Simulation summary

| Formula | Space group | Case | Functional | Volume [Å³ per atom] | expt. |
|---|---|---|---|---|---|
| ordered BeTe0.5Se0.5 | P-4m2 | - | r2SCAN | 19.9 | - |
| Ni3ZnAl2 | P4/mmm | - | r2SCAN | 11.7 | - |
| LaPt2Si2 | P4/nmm | - | r2SCAN | 18.3 | - |
| Ag2HgSiSe3Te | Cm | +0.75% biaxial strain in the (010) plane | PET-OMat-S (machine-learned potential) | 28.3 | - |
| α-InCl | P213 | - | HSE06 | 31.0 | volume = 29.56 Å³/atom (diffraction) |
| YCoHfN3 | C2/m | - | r2SCAN | 11.4 | - |
| Mg2Rh3O8 | C2/m | - | r2SCAN | 11.2 | - |
| Hf2TiSe6 | C2/m | - | r2SCAN+D3(BJ) | 24.1 | - |
| distorted inverse spinel LiCuVO4 | - | - | r2SCAN | 10.1 | volume = 10.29 Å³/atom (diffraction) |
| Cu4SnP10 | R3m | - | r2SCAN | 18.1 | - |
| MnFeCo2Ni | Fmm2 | (001) in-plane biaxial strain of -1.2% | PBEsol | 10.5 | - |
| SiSSe | Ima2 | - | r2SCAN+D3(BJ) | 26.3 | - |
| Fe3GaSi2 | P-3m1 | - | r2SCAN | 10.6 | - |
| HfNb4Cu2 | I4mm | - | r2SCAN | 16.8 | - |
| W2SnS6 | P3m1 | - | rev-vdW-DF2 | 19.3 | - |
| CuPuBr6 | C2/m | - | r2SCAN+U+rVV10 | 30.4 | - |
| LiPdAl2 | Fm-3m | - | HSE06 | 13.9 | volume = 13.81 Å³/atom (diffraction) |
| HfGeTe | P4/nmm | - | r2SCAN+rVV10 | 22.9 | volume = 21.22 Å³/atom (diffraction) |
| ZnIn4P4S | R3m | - | r2SCAN+rVV10 | 24.4 | - |
| Mn(C4H4N2)2(SeCN)2 | C2/m | - | r2SCAN+rVV10 | 12.4 | volume = 13.11 Å³/atom (293 K, diffraction) |
| ordered Zr0.5Ti0.5S2 | P-3m1 | - | r2SCAN+rVV10 | 21.1 | - |
| PdTa2O7 | P21212 | - | r2SCAN+rVV10 | 11.4 | - |
| SnSi20As24 | C2/m | - | r2SCAN+rVV10 | 22.9 | - |
| h-MgO | - | - | r2SCAN | 10.9 | MgO (Fm-3m): volume = 9.34 Å³/atom (296 K, diffraction) |
| C6H6CrN4S2 | P212121 | - | r2SCAN+rVV10 | 12.8 | volume = 13.91 Å³/atom (295 K, diffraction) |
| C15H15NSe2 | P-1 | - | r2SCAN+rVV10 | 9.8 | - |
| Ru5Rh3 | Pmm2 | - | r2SCAN | 13.6 | - |
| SrRhCuSb2 | P4/nmm | - | r2SCAN | 22.4 | - |
| Y6Zn3AlGa2 | Immm | +1.2% uniaxial strain along [001] | HSE06 | 23.1 | - |
| C12H13IN2O4 | P21 | - | r2SCAN+rVV10 | 10.2 | - |
| TlMnMoO6 | P312 | - | r2SCAN+U | 12.4 | - |
| SrRhGa5 | P4/mmm | - | r2SCAN | 19.5 | - |